Calculated properties

formula  symmetry  system  functional  remark  result  experimental value
Ti2IrZn5  Pbam  -  r2SCAN meta-GGA  -  states at Fermi level with spin-orbit coupling 0.49 per eV per atom; cohesive energy with spin-orbit coupling 3.20 eV/atom  -
Sr2CeO4  Pbam  electrons  r2SCAN + spin-orbit coupling  The electrons are so heavy that they may hop rather than move in bands, which the calculation assumes  Seebeck coefficient at 600 K (doping 1e+18 per cm³) -856 μV/K; Seebeck coefficient at 600 K (doping 1e+19 per cm³) -658 μV/K; Seebeck coefficient at 600 K (doping 1e+20 per cm³) -459 μV/K; Seebeck coefficient at 600 K (doping 1e+21 per cm³) -258 μV/K  -
Sc4Se3S2  C2/m  -  r2SCAN meta-GGA  -  elastic constant (C46) -8.9 GPa  -
C15H13Br2MnN3  P-1  -  r2SCAN+rVV10  -  nearest neighbours (N–H) 1.02 Å; nearest neighbours (H–C) 1.08 Å; nearest neighbours (N–C) 1.32 Å; nearest neighbours (C–C) 1.37 Å; nearest neighbours (N–Mn) 2.23 Å; nearest neighbours (Mn–Br) 2.60 Å  -
Mg2TiCd  P4/mmm  -  MACE-MPA-0 (machine-learned potential)  not the ground state  bulk modulus 60 GPa  -
CaLa2Te3  P-3m1  -  GGA-PBEsol  -  lowest optical phonon at the zone centre (negative if imaginary) 73.53 cm⁻¹  -
KBaUO4  I4mm  -  r2SCAN+U  -  mean electron effective mass 2.90 m_e  -
La3Ni6Zn2  Im-3m  -  r2SCAN meta-GGA  -  unscreened plasma energy of free electrons 2.07 eV; lowest plasmon 12.81 eV; plasmonic quality −ε1/ε2 at 633 nm 0.18; sunlight absorbed by an opaque piece 39 %; daylight through a 10 nm film 20 %; mean interband ε2 from 800 to 2500 nm 48  -
CaRh2GeP  I4mm  (100) surface, 10.1 Å film  rVV10  -  work function 4.2 eV  -
CaPt2AlGe  P4/nmm  -  r2SCAN meta-GGA  -  field gradient Vzz (Ca) 0.98 ×10²¹ V/m²; field gradient's asymmetry (Ca) 0.00; quadrupole coupling size (Ca) 0.967 MHz; highest NQR line (Ca) 0.207 MHz; field gradient Vzz (Al) -0.81 ×10²¹ V/m²; field gradient's asymmetry (Al) 0.00  -
ordered In0.5Ga0.5Sb  I-42d  (110) surface plane, 6.7 Å film  PET-MAD-S 1.6+D3(BJ) (machine-learned potential)  -  surface energy 0.6 J/m2  -
VO2Te  C2/m  -  r2SCAN+U  -  mean Bader charge (V) 1.82 e; mean Bader charge (O) -1.29 e; mean Bader charge (Te) 0.76 e  -
Hf3Mn2Zn  P4/mmm  -  r2SCAN meta-GGA  -  unscreened plasma energy of free electrons 4.12 eV; least unscreened plasma energy over polarisations 2.33 eV; lowest plasmon 16.17 eV; sunlight absorbed by an opaque piece 45 %; daylight through a 10 nm film 33 %; width of hyperbolic range 0.00 eV  -
Lu3Si5/Ge (110) stack  -  -  r2SCAN meta-GGA  -  interface energy 0.09 J/m²  -
MgCu2-type ZrV2  -  -  vdW-DF-cx  -  volume 16 Å³/atom  volume 17.23 Å³/atom (diffraction)
TlSc3(BO3)4  R32  at 600 K  r2SCAN meta-GGA  -  median free path (heat carriers) 2.9 nm; median speed (heat carriers) 2.8 km/s; median lifetime (heat carriers) 1.1 ps  -
Ba2Pt4Ge3Sb  P-4m2  -  r2SCAN meta-GGA  -  unscreened plasma energy of free electrons 4.11 eV; least unscreened plasma energy over polarisations 2.26 eV; lowest plasmon 12.53 eV; plasmonic quality −ε1/ε2 at 633 nm 0.24; sunlight absorbed by an opaque piece 42 %; daylight through a 10 nm film 31 %  -
SrLaInO4  Pca21  Mg substitutional on In  r2SCAN with HSE06 band edges  further charges may be stable  emission width at 300 K (electron capture at charge 0) 0.66 eV  -
BClBrI  P21/m  +0.5% biaxial strain in the (010) plane  r2SCAN+D3(BJ)  -  calculated band gap 3.7 eV  -
Ca2BiMnO6  Cmc21  -  r2SCAN+U  -  spontaneous polarisation 16.9 μC/cm²; switching barrier upper bound 68.8 meV/atom  -
Sn2P2S6  Pc  -  r2SCAN meta-GGA  -  calculated least direct gap slope with log volume 2.16 eV  -
Cr(BF4)2  C2/c  -  r2SCAN+U  -  magnetisation 0.35 T  -
lithium-intercalated graphite (LiC6)  -  -  r2SCAN meta-GGA  -  shear modulus 126 GPa; Young's modulus 300 GPa  -
Sc5SiSe4  I4/m  -  r2SCAN meta-GGA  -  bulk modulus 83 GPa  -
K3Gd(PO4)2  P21/m  at 300 K  r2SCAN meta-GGA  -  cubic forces at classical thermal displacements percent of harmonic 15; four phonon percent of heat carrying phonons scattering 18; tunnelling percent of conductivity 26  -
MgNi  Pm-3m  -  r2SCAN meta-GGA  -  site moments (Ni) 0.26 μB  -
Rb2SnSe2S  P-1  -  r2SCAN+rVV10 shifted to the HSE06 gap  -  onset of direct absorption at 1 per μm 3.10 eV; calculated onset above band gap 0.19 eV; onset of direct absorption at 10 per μm 3.52 eV; direct absorption at 589 nm 0.00 per μm; efficiency of an ideal solar cell 0.5 μm thick by direct absorption 3.5 %  -
C20H32Cl9In3P4  P1  -  r2SCAN+rVV10  -  mean Bader charge (In) 1.56 e; mean Bader charge (C) -0.42 e; mean Bader charge (P) 1.76 e; mean Bader charge (H) 0.08 e; mean Bader charge (Cl) -0.65 e  -
YCrSeO6  P-31c  at 300 K  r2SCAN+U  -  lattice thermal conductivity within one 100 nm grain (a) 9.2 W/(m K); lattice thermal conductivity within one 100 nm grain (b) 9.2 W/(m K); lattice thermal conductivity within one 100 nm grain (c) 6.7 W/(m K)  -
AgHg2GaS4  I-42m  -  DFT-LDA  doubtful: the gap is so narrow that the bands may be inverted  hole mass (harmonic mean over directions) 0.136 m_e  -
LuCd3  Cmcm  -  r2SCAN meta-GGA  -  plasma frequency 4.91 eV; rms Fermi velocity 7.44 ×10⁵ m/s; resistivity times mean free path 16.2 ×10⁻¹⁶ Ω m²; lowest plasma frequency 3.78 eV; highest plasma frequency 5.84 eV; resistivity times mean free path along best axis 11.2 ×10⁻¹⁶ Ω m²  -
Ti5Ga2P2  Cmce  -  r2SCAN meta-GGA  -  permittivity at 633 nm (ε1) 3.0; permittivity at 633 nm (ε2) 20  -